With EAM (force field), we obtain for NiCuAl (P3m1, No. 156) (remark: doubtful: it relaxed to a cell whose proportions differ from the given one's by over 8%) a Voigt–Reuss–Hill shear modulus of 24.65 GPa, an isotropic Young's modulus in the Voigt–Reuss–Hill (VRH) scheme of 65.87 GPa, an elastic modulus C11 of 109.5 GPa, an elastic modulus C12 of 48.81 GPa, an elastic modulus C13 of 38.94 GPa and an elastic modulus C33 of 131.0 GPa.

Calculations on O3-NaScO₂ (R3̄m, No. 166) with GGA-PBEsol yield a Voigt–Reuss–Hill shear modulus of 75.83 GPa, an isotropic Young's modulus in the Voigt–Reuss–Hill (VRH) scheme of 185.6 GPa, an elastic modulus C11 of 277.6 GPa, an elastic modulus C12 of 70.40 GPa and an elastic modulus C13 of 40.93 GPa.

With GGA-PBEsol, we obtain for AlN (F-43m) a Voigt–Reuss–Hill shear modulus of 117.4 GPa, an isotropic Young's modulus in the Voigt–Reuss–Hill (VRH) scheme of 295.1 GPa, an elastic modulus C11 of 286.8 GPa, an elastic modulus C12 of 159.8 GPa, an elastic modulus C44 of 177.0 GPa and a ν_VRH of 0.257. In experiments on AlN (P63mc), the shear modulus is 137 GPa (ceramic, 298 K, hot-pressed) and the Young's modulus is 350 GPa (typical value). In experiments on AlN (wurtzite, P63mc), the Poisson's ratio is 0.239.

Calculations on ordered Al₀.₂₅In₀.₇₅N (P4̄3m, No. 215) with GGA-PBEsol yield a Voigt–Reuss–Hill shear modulus of 64.61 GPa, an isotropic Young's modulus in the Voigt–Reuss–Hill (VRH) scheme of 169.5 GPa, an elastic modulus C11 of 198.7 GPa, an elastic modulus C12 of 125.9 GPa and an elastic modulus C44 of 94.83 GPa.

With PET-OMat-S (machine-learned potential), we obtain for ZrV₂C₃ (I4/mmm, No. 139) a Voigt–Reuss–Hill shear modulus of 155.4 GPa, an isotropic Young's modulus in the Voigt–Reuss–Hill (VRH) scheme of 383.6 GPa, an elastic modulus C11 of 461.2 GPa, an elastic modulus C12 of 158.7 GPa, an elastic modulus C13 of 111.3 GPa and an elastic modulus C33 of 479.5 GPa.

With EAM (force field), we obtain for PtAgCu₂ (I4̄m2, No. 119) a Voigt–Reuss–Hill shear modulus of 42.21 GPa, an isotropic Young's modulus in the Voigt–Reuss–Hill (VRH) scheme of 115.0 GPa, an elastic modulus C11 of 158.3 GPa, an elastic modulus C12 of 123.6 GPa, an elastic modulus C13 of 126.6 GPa and an elastic modulus C33 of 181.1 GPa.

Calculations on KNaSb2O6 (R3) with GGA-PBEsol yield a Voigt–Reuss–Hill shear modulus of 32.28 GPa, an isotropic Young's modulus in the Voigt–Reuss–Hill (VRH) scheme of 81.80 GPa, a frequency of the highest optical mode at Γ in the computed cell of 650.8 1/cm, an excess enthalpy over a mechanical mixture of R3̄ NaSbO₃ and R3̄ KSbO₃ of 15.2 meV per atom, a ν_VRH of 0.267 and a longitudinal wave speed cL in a polycrystal of 4.710 km s⁻¹.

With PET-OMAD-S (machine-learned potential), we obtain for Li₂AuGa (F4̄3m, No. 216) a Voigt–Reuss–Hill shear modulus of 28.89 GPa, an isotropic Young's modulus in the Voigt–Reuss–Hill (VRH) scheme of 75.84 GPa, an elastic modulus C11 of 81.37 GPa, an elastic modulus C12 of 60.46 GPa, an elastic modulus C44 of 55.37 GPa and a ν_VRH of 0.313.

With PET-OMAD-S (machine-learned potential), we obtain for wurtzite CdTe (P63mc) a Voigt–Reuss–Hill shear modulus of 13.04 GPa, an isotropic Young's modulus in the Voigt–Reuss–Hill (VRH) scheme of 35.33 GPa, an elastic modulus C11 of 57.93 GPa, an elastic modulus C12 of 33.95 GPa, an elastic modulus C13 of 27.89 GPa and an elastic modulus C33 of 68.59 GPa. Experimentally, CdTe (F-43m) has a shear modulus of 14.2 GPa and a Young's modulus of 35.9 GPa (ceramic, 298 K, hot pressed).

With PET-OMAD-S (machine-learned potential), we obtain for gamma''-NbNi₃ a Voigt–Reuss–Hill shear modulus of 98.62 GPa, an isotropic Young's modulus in the Voigt–Reuss–Hill (VRH) scheme of 256.1 GPa, an elastic modulus C11 of 305.7 GPa, an elastic modulus C12 of 176.5 GPa, an elastic modulus C13 of 155.7 GPa and an elastic modulus C33 of 315.9 GPa.

Calculations on ordered GaP₀.₅Sb₀.₅ (P4̄m2, No. 115) with PET-OMAD-S (machine-learned potential) yield a Voigt–Reuss–Hill shear modulus of 34.33 GPa, an isotropic Young's modulus in the Voigt–Reuss–Hill (VRH) scheme of 86.70 GPa, an elastic modulus C11 of 115.5 GPa, an elastic modulus C12 of 22.23 GPa, an elastic modulus C13 of 45.23 GPa and an elastic modulus C33 of 92.13 GPa.

Calculations on SrScFeMnO₆ (R3, No. 146) with PET-OMat-S (machine-learned potential) yield a Voigt–Reuss–Hill shear modulus of 75.94 GPa, an isotropic Young's modulus in the Voigt–Reuss–Hill (VRH) scheme of 193.6 GPa, an elastic modulus C11 of 268.6 GPa, an elastic modulus C12 of 111.7 GPa, an elastic modulus C13 of 81.89 GPa and an elastic modulus C33 of 215.8 GPa.

Calculations on ordered PbSe₀.₇₅S₀.₂₅ (Pm3̄m, No. 221) with GGA-PBEsol yield a Voigt–Reuss–Hill shear modulus of 30.00 GPa, an isotropic Young's modulus in the Voigt–Reuss–Hill (VRH) scheme of 76.16 GPa, a frequency of the highest optical mode at Γ in the computed cell of 97.58 1/cm, an excess enthalpy over a mechanical mixture of Fm3̄m PbSe and Fm3̄m PbS of 9.492 meV per atom, a ν_VRH of 0.269 and a longitudinal wave speed cL in a polycrystal of 3.407 km s⁻¹.

With GGA-PBEsol, we obtain for rock-salt PbSe (Fm3̄m, No. 225) a Voigt–Reuss–Hill shear modulus of 30.31 GPa, an isotropic Young's modulus in the Voigt–Reuss–Hill (VRH) scheme of 76.56 GPa, an elastic modulus C11 of 138.5 GPa, an elastic modulus C12 of 11.54 GPa and an elastic modulus C44 of 17.54 GPa. Experimentally, it has a shear modulus of 25.3 GPa (300 K, ultrasonic pulse-echo), a Young's modulus of 65.2 GPa (300 K, ultrasonic pulse-echo), a C11 of 123.7 GPa (rock salt, 298 K), a C12 of 19.3 GPa (300 K) and a C44 of 15.9 GPa (rock salt, 298 K).

With GGA-PBEsol, we obtain for GaAl₂P₂Sb (Cm, No. 8) a Voigt–Reuss–Hill shear modulus of 40.22 GPa, an isotropic Young's modulus in the Voigt–Reuss–Hill (VRH) scheme of 101.8 GPa, a ν_VRH of 0.266, a theoretical Vickers hardness (Hv, empirical model) of 6.074 GPa and a longitudinal wave speed cL in a polycrystal of 5.828 km s⁻¹.

Calculations on c-BN (-1.5% biaxial strain in the (001) plane) with GGA-PBEsol yield a Voigt–Reuss–Hill shear modulus of 403.9 GPa, an isotropic Young's modulus in the Voigt–Reuss–Hill (VRH) scheme of 917.3 GPa, a strain energy of 7.676 meV per atom, a mean in-plane stress (negative in compression) of -14.11 GPa and a ν_VRH of 0.136. In the lab, unstrained BN (cubic, F-43m) shows a shear modulus of 405 GPa (polycrystal, 298 K, binderless sintered, grain size 2-12 um), a Young's modulus of 900 GPa (polycrystal, sintered) and a Poisson's ratio of 0.12.

Calculations on HfCu₂Al (Fm3̄m, No. 225) (on the lattice of TiCu2Al) with PET-OMAD-S (machine-learned potential) yield a Voigt–Reuss–Hill shear modulus of 58.88 GPa, an isotropic Young's modulus in the Voigt–Reuss–Hill (VRH) scheme of 160.6 GPa, an elastic modulus C11 of 240.9 GPa, an elastic modulus C12 of 173.7 GPa, an elastic modulus C44 of 85.74 GPa and a ν_VRH of 0.363.

Calculations on antifluorite Rb2S (Fm-3m) (at 6 GPa) with GGA-PBEsol yield a Voigt–Reuss–Hill shear modulus of 6.41 GPa, an isotropic Young's modulus in the Voigt–Reuss–Hill (VRH) scheme of 18.28 GPa, an elastic modulus C11 of 53.16 GPa, an elastic modulus C12 of 35.62 GPa and an elastic modulus C44 of 5.18 GPa.

Calculations on TiAgCuAl (P4mm, No. 99) with MACE-MPA-0 (machine-learned potential) yield a Voigt–Reuss–Hill shear modulus of 49.41 GPa, an isotropic Young's modulus in the Voigt–Reuss–Hill (VRH) scheme of 130.4 GPa, an elastic modulus C11 of 171.6 GPa, an elastic modulus C12 of 86.43 GPa, an elastic modulus C13 of 105.8 GPa and an elastic modulus C33 of 145.8 GPa.

With SevenNet-0 (machine-learned potential), we obtain for GaBAs₂ (I4̄2d, No. 122) a Voigt–Reuss–Hill shear modulus of 31.78 GPa, an isotropic Young's modulus in the Voigt–Reuss–Hill (VRH) scheme of 84.31 GPa, an elastic modulus C11 of 113.8 GPa, an elastic modulus C12 of 68.42 GPa, an elastic modulus C13 of 64.42 GPa and an elastic modulus C33 of 107.1 GPa.

Calculations on ZrPtGe (F4̄3m, No. 216) with MACE-MPA-0 (machine-learned potential) yield a Voigt–Reuss–Hill shear modulus of 55.69 GPa, an isotropic Young's modulus in the Voigt–Reuss–Hill (VRH) scheme of 150.1 GPa, an elastic modulus C11 of 214.2 GPa, an elastic modulus C12 of 139.3 GPa, an elastic modulus C44 of 72.64 GPa and a ν_VRH of 0.348.

With PET-OMAD-S (machine-learned potential), we obtain for rock-salt BaS (Fm-3m) a Voigt–Reuss–Hill shear modulus of 23.84 GPa, an isotropic Young's modulus in the Voigt–Reuss–Hill (VRH) scheme of 60.74 GPa, an elastic modulus C11 of 100.2 GPa, an elastic modulus C12 of 17.11 GPa, an elastic modulus C44 of 16.15 GPa and a ν_VRH of 0.274.

Calculations on CaAl₂S₄ (I4̄, No. 82) with GGA-PBEsol yield a Voigt–Reuss–Hill shear modulus of 18.68 GPa, an isotropic Young's modulus in the Voigt–Reuss–Hill (VRH) scheme of 47.09 GPa, an elastic modulus C11 of 88.69 GPa, an elastic modulus C12 of 18.86 GPa and an elastic modulus C13 of 22.42 GPa.

With GGA-PBEsol, we obtain for YScAlN₃ (P3m1, No. 156) a Voigt–Reuss–Hill shear modulus of 122.5 GPa, an isotropic Young's modulus in the Voigt–Reuss–Hill (VRH) scheme of 305.8 GPa, an elastic modulus C11 of 372.1 GPa, an elastic modulus C12 of 131.4 GPa and an elastic modulus C13 of 97.66 GPa.